Q: What does PBEsol+DMFT give for the (100) facet of vanadium platinum nitride (V3PtN) [C2/m] (4.4 Å thick)?
A: The Sommerfeld coefficient γ is 15.155 mJ/(mol K²).

Task: estimate the r²SCAN result for lanthana (La2O3) [R-3c].
Answer: frequency of the lowest Γ-point optical mode (negative values denote imaginary frequencies) 111.3 1/cm, average linear thermal expansion coefficient at 300 K 7.062 ppm/°C, thermodynamic Grüneisen parameter γ_th at 300 K 1.007, isobaric heat capacity at 300 K 109.70 J/(mol K) and entropy (298.15 K) 132.75 J/(mol K)
As measured, La2O3 (P-3m1) has a linear thermal expansion coefficient of 11.9 10⁻⁶/K (298 to 1053 K) and a heat capacity of 108.8 J/(mol K) (298.15 K, evaluated compilation). As measured, La2O3 (phase not stated) has a standard entropy of 30.43 cal/(mol K) (298.15 K, measured from 5 K, estimated entropy below, cryogenic calorimetry).

Q: What does PBEsol+DMFT give for Ti2FeCo intermetallic [P4/mmm] (at the lattice parameters of Ti2FeIr)?
A: The Sommerfeld coefficient γ is 15.832 mJ/(mol K²).

Q: What does r²SCAN give for wolframite-type gallium tantalate (GaTaO4)?
A: The Cv (T = 50 K) is 12.6 J/(mol K), the Cv (T = 100 K) is 40.2 J/(mol K), the Cv (T = 200 K) is 85.2 J/(mol K), the Cv (T = 298 K) is 110.4 J/(mol K), the Cv (T = 600 K) is 137.4 J/(mol K) and the Cv (T = 1000 K) is 144.6 J/(mol K).